| formula | symmetry | system | theory | remark | result | expt. |
|---|---|---|---|---|---|---|
| tetragonal Zn5Co4Ge3 | P4mm, #99 | - | r2SCAN | the magnetic order is undecided | largest atomic moment 0.26 μB; magnetisation 0.00 T; size of the spin polarisation at Fermi level 0.0 %; lead of parallel spins over the best other order -0.3 meV per magnetic atom | - |
| monoclinic HgSe2C2N2 | P21/c, #14 | - | r2SCAN+D4 | - | holes' least distance to the next band, among the states near their edge 0.00 eV; hole mass in the lightest direction 0.57 mₑ; hole mass in the heaviest direction 8.10 mₑ; holes' distance to the next band at their edge 0.10 eV | - |
| hexagonal yttrium monoaluminate | - | - | HSE06 | - | computed band gap 5.35 eV | - |
| B1 rubidium chloride | - | - | PBEsol | - | lattice constant a 6.541 Å; density 2.870 g/cm³; mean distance to the nearest neighbour 3.270 Å; mean distance from Rb to its 6 nearest neighbours 3.270 Å | a = 6.58 Å (rock-salt, 298 K), density 2.76 g/cm³ (cubic, 298 K) |
| rhombohedral Sn2Ga3Rh4 | R-3m, #166 | - | PBEsol | - | volume 15.9 Å³/atom | - |
| CoOsIr2 | P-3m1 | - | PBEsol | - | largest atomic moment 1.55 μB; magnetisation 0.00 T; size of the spin polarisation at Fermi level 0.0 %; lead of parallel spins over the best other order -35 meV per magnetic atom | - |
| monoclinic tetraboron carbide | Cm, #8 | - | diffusion Monte Carlo on cohesion (with LDA's fixed nodes) | - | cohesive energy by diffusion Monte Carlo 6.49 eV per atom | B4C (R-3m): cohesive energy 3020 kJ/mol, or 6.26 eV per atom |
| cubic Ta3N4 | Pm-3m, #221 | - | PBEsol | - | computed band gap 0.00 eV | - |
| rocksalt strontium monotelluride | Fm-3m, #225 | - | PBE | without LO-TO splitting | highest zone-center phonon frequency 111 cm-1 | - |
| hollandite Ti4KO8 | - | - | r2SCAN | - | volume 11.7 Å³/atom | - |
| Cs2CdCl4 | Cmcm | - | PBE | - | volume 43.7 Å³/atom | Cs2CdCl4 (I4/mmm): volume 33.36 Å³/atom (diffraction) |
| rhombohedral Sb2SSeTe | R3m, #160 | ultrathin sheet, 1L | MACE-MPA-0+D3(BJ) (machine-learned potential) | - | cleavage energy 0.48 J/m2 | - |
| tetragonal MoTiN | I41md, #109 | - | PET-OMat-S (machine-learned potential) | - | shear modulus (Hill average) 75.12 GPa; Young's modulus (Hill average) 200.6 GPa; elastic constant C11 386.4 GPa; elastic constant C12 161.0 GPa; elastic constant C13 141.1 GPa; elastic constant C33 234.8 GPa | - |
| monoclinic CoLi2O3 | C2/m, #12 | - | r2SCAN+U+rVV10 | - | volume 7.9 Å³/atom | - |
| tetragonal Pd2Ca5Ge | I4/mcm, #140 | - | r2SCAN | the magnetic order is undecided | largest atomic moment 0.05 μB; magnetisation 0.03 T; size of the spin polarisation at Fermi level 22 % | - |
| cubic lead difluoride | - | - | PBEsol | - | shear modulus (Hill average) 24.08 GPa; Young's modulus (Hill average) 65.47 GPa; elastic constant C11 113.2 GPa; elastic constant C12 59.66 GPa; elastic constant C44 22.44 GPa; Poisson's ratio (Hill average) 0.359 | shear modulus 22.43 GPa (fluorite, single crystal, 298 K, Hill average of single-crystal constants, resonance), Young's modulus 60.6 GPa (β), C11 88.8 GPa (fluorite, single crystal), C12 47.2 GPa (fluorite, single crystal), C44 24.54 GPa (cubic, single crystal, 300 K), Poisson's ratio 0.333 (fluorite, 300 K, Hill average of single-crystal elastic constants, ultrasonic pulse) |
| rock-salt MgS | Fm-3m | - | PBEsol | without LO-TO splitting | highest zone-center phonon frequency 243 cm-1 | highest zone-centre phonon 240 cm⁻¹ (infrared spectroscopy) |
| CsNbF6 | R-3 | -1.5% uniaxial strain along [0001] | HSE06@PBE | - | computed smallest direct gap 8.321 eV | - |
| triclinic PdSe6Br2 | P-1, #2 | - | HSE06 | - | computed least direct gap 1.51 eV | - |
| trigonal RhCaLiCl6 | P-31c, #163 | compare: mixture | RPBE | - | volume in RPBE 24.45 Å³ per atom; formation energy in RPBE -1.390 eV per atom | - |
| rhombohedral magnesium metasilicate | R-3c, #167 | - | PBE+D3(BJ) | doubtful: it includes the strain energy of another functional's geometry | formation energy -2.55 eV/atom | MgSiO3 (α1): formation enthalpy -1548.9 kJ/mol (298 K) |
| zinc-blende GaAs | F-43m | - | PBE+D3(BJ) | - | volume 22.9 Å³/atom | volume 22.59 Å³/atom (diffraction) |
| tetragonal AlReSi | P4/nmm, #129 | - | r2SCAN+rVV10 | - | mean electron effective mass 0.52 m_e | - |
| monoclinic K2CsP11 | C2, #5 | - | r2SCAN+rVV10 | - | volume 29.3 Å³/atom | - |
| rocksalt scandium mononitride | - | - | LDA | - | volume 10.9 Å³/atom | volume 10.94 Å³/atom (diffraction) |
| orthorhombic Ga3SbSe2Br2 | Imm2, #44 | - | r2SCAN | - | electronic permittivity by r2SCAN 6.06 | - |
| SnHPO4 | P21/c | - | r2SCAN+rVV10 | - | density 4.06 g/cm³; energy above competing phases -22 meV/atom; cohesive energy 4.87 eV/atom | density 4 g/cm³ |
| trigonal Bi2BaSb | P3121, #152 | - | optB86b-vdW | - | density 8.68 g/cm³; energy above competing phases 37 meV/atom; states at Fermi level 0.59 per eV per atom | - |
| tetragonal Ni2ScTbSb2 | P-4m2, #115 | - | r2SCAN | - | density 7.82 g/cm³; energy above competing phases 20 meV/atom | - |
| TlGaCl4 | I41/a | - | r2SCAN | - | density 3.87 g/cm³; energy above competing phases 6 meV/atom; cohesive energy 3.05 eV/atom | - |
| tetragonal CdHgRh | P4/mmm, #123 | - | r2SCAN | - | density 10.97 g/cm³; energy above competing phases -2 meV/atom; cohesive energy 2.46 eV/atom; states at Fermi level 0.31 per eV per atom | - |
| LiCaBi | F-43m | - | r2SCAN | - | formation energy -0.86 eV/atom | - |